Volume, by material and method

MnCoP (Pnma): measured: 11.64 Å³/atom (diffraction); 11.63 Å³/atom (diffraction); 11.68 Å³/atom (diffraction) | calculated: CHGNet 0.3.0 (machine-learned potential) 11.22 Å³/atom; DFT (PBEsol) 10.83 Å³/atom; DFT-LDA 10.43 Å³/atom; DFT (PBE) 11.27 Å³/atom; r2SCAN meta-GGA 11.3 Å³/atom
CeCuGa3 (I4mm): measured: 18.84 Å³/atom (293 K, diffraction) | calculated: r2SCAN meta-GGA 18.61 Å³/atom
ThAu2 (P6/mmm): measured: 22.06 Å³/atom (diffraction); 22.25 Å³/atom (diffraction) | calculated: r2SCAN meta-GGA 22.74 Å³/atom; DFT (PBE) 22.98 Å³/atom; SevenNet-0 (machine-learned potential) 22.79 Å³/atom; DFT (PBEsol) 21.91 Å³/atom; DFT-LDA 21.46 Å³/atom
CaCO3 (C2/c): measured: 12.03 Å³/atom (diffraction) | calculated: r2SCAN meta-GGA 11.08 Å³/atom
Lu7Pd2Te2 (Imm2): measured: 25.34 Å³/atom (diffraction) | calculated: DFT (PBE) 25.82 Å³/atom; r2SCAN meta-GGA 25.43 Å³/atom; r²SCAN+rVV10 25.03 Å³/atom
C6H4P4N2F8 (P-1): measured: 14.15 Å³/atom (100 K, diffraction) | calculated: r²SCAN+rVV10 13.1 Å³/atom; r²SCAN+D4 13.51 Å³/atom
TmMnGe (Pnma): measured: 18.95 Å³/atom (diffraction) | calculated: r2SCAN meta-GGA 19.14 Å³/atom; DFT (PBE) 18.68 Å³/atom
CsNaMoO4·2H2O (P212121): measured: 14.47 Å³/atom (295 K, diffraction) | calculated: r2SCAN meta-GGA 14.31 Å³/atom
alpha-Cr5Al8: measured: 14.25 Å³/atom (diffraction) | calculated: r2SCAN meta-GGA 14.91 Å³/atom
CsAgUS3 (Cmcm): measured: 27.21 Å³/atom (153 K, diffraction) | calculated: DFT (PBEsol) 26.29 Å³/atom; r²SCAN+rVV10 27.23 Å³/atom; PET-OMat-S (machine-learned potential) 28.38 Å³/atom
RbC4O3SF9 (P21/c): measured: 13.57 Å³/atom (173 K, diffraction) | calculated: r²SCAN+rVV10 12.89 Å³/atom
pyrite-type MnSe2: measured: 22.02 Å³/atom (diffraction) | calculated: r2SCAN meta-GGA 21.91 Å³/atom; revTPSS 20.86 Å³/atom; BLYP 23.16 Å³/atom; HSE06 hybrid DFT 22.38 Å³/atom; PBE0 22.4 Å³/atom